Simulation summary

Experiment gives BaZrO3 (Pm-3m) a Debye temperature of 544 K (from elastic constants, ultrasonic pulse echo). r2SCAN meta-GGA gives barium zirconate in I4/mcm, No. 140 a bulk/shear modulus ratio of 1.63, a longitudinal sound velocity of 6.85 km s⁻¹, a transverse sound velocity of 3.98 km s⁻¹, a Debye sound velocity v_D of 4.41 km s⁻¹, a Debye temperature (Θ_D) of 534 K and a κ_L,min of 1.4 W m⁻¹ K⁻¹.
r²SCAN with HSE06 band edges predicts that hydrogen in an interstitial position in gallium vanadate in Cmcm, No. 63 (growth conditions giving the lowest defect formation energy) has a defect formation energy at the valence band maximum (q = +1) of -2.14 eV, a defect formation energy at the valence band maximum (q = 0) of 1.16 eV and a defect formation energy at the valence band maximum (q = -1) of 6.47 eV.
When AgAlS2 (chalcopyrite, I-42d) is measured, the band gap is 3.13 eV. HSE06 hybrid DFT gives silver aluminum sulfide in Ama2, No. 40 a calculated lowest direct band-gap energy E_dir of 1.254 eV.
DFT (PBEsol) predicts that HfN3Sc2 in P-3m1, No. 164 has a frequency of the lowest Γ-point optical mode (negative values denote imaginary frequencies) of 142.1 cm^-1, a phonon-limited in-plane resistivity ρ_ab at 300 K of 11.24 μΩ-cm, a phonon-limited resistivity along the c axis at 300 K of 15.22 μΩ-cm, an electron-phonon interaction constant lambda of 0.341 and an electronic MFP λ_e (T = 300 K) of 12.40 nm.
r2SCAN meta-GGA gives Cu2MgO4 in Cmcm, No. 63 a calculated VBM–CBM gap of 0.22 eV.
r²SCAN+rVV10 gives amorphous Si40Al31Hf29 oxynitride with 10% N (remark: a learned potential made the glass) a Cahill–Pohl κ_min at 300 K of 1.0 W m⁻¹ K⁻¹, a Cahill-Pohl minimum thermal conductivity at high temperature of 1.2 W m⁻¹ K⁻¹, a longitudinal acoustic (LA) sound velocity v_LA of 5.55 km s⁻¹ and a transverse sound velocity v_t of 3.04 km s⁻¹.
r2SCAN meta-GGA predicts that H4KO5Sb in P-1, No. 2 has a crystal density of 3.48 g/cm³, an energy relative to competing phases of -15 meV/atom and an E_coh of 3.83 eV atom⁻¹.
r2SCAN meta-GGA gives Au14BiCa3 in P3m1, No. 156 a cell volume per atom of 20.3 Å³/atom.